1. SrPbCr₂O₈ (No. 164): r²SCAN ΔHf -2.08 eV per atom
2. Sc₃Mg (No. 123): r²SCAN ρ × λ (worst axis) 26.1 ×10⁻¹⁶ Ω m², degree of transport spin polarisation -37 %
3. Zn₃BeTe₄ (No. 215), Te-on-Zn antisite defect (Te_Zn): r²SCAN+rVV10 with HSE06 band edges (+/2+) charge transition level above the VBM 0.23 eV, (+/2+) charge transition level below the CBM 2.55 eV, (0/+) charge transition level above the VBM 0.56 eV, (0/+) charge transition level below the CBM 2.21 eV, (−/0) charge transition level above the VBM 1.47 eV, (−/0) charge transition level below the CBM 1.31 eV
4. Ti₃SnO₈ (No. 12): B3LYP ΔHf -2.88 eV per atom
5. C₆H₄CaN₂O₅ (No. 14): r²SCAN+rVV10 elastic constant C46 4.5 GPa
6. orthorhombic LaScO3 (Pnma): HSE theoretical smallest valence-to-conduction band separation at the same k-point 5.85 eV, theoretical band gap including spin-orbit coupling 5.84 eV [lab value: band gap 6.0 eV (onset of optical conductivity)]
7. millerite (nickel sulphide), (10-11) slab, terminated by S over Ni: r²SCAN work function Φ 5.13 eV
8. Ca2ZrSnO6 (R3): r²SCAN square of the largest thickness-shear coupling factor k 6.2 %, largest effective transverse piezoelectric coefficient of a clamped film 1.13 C m⁻², maximum energy harvesting figure of merit 6.2 GPa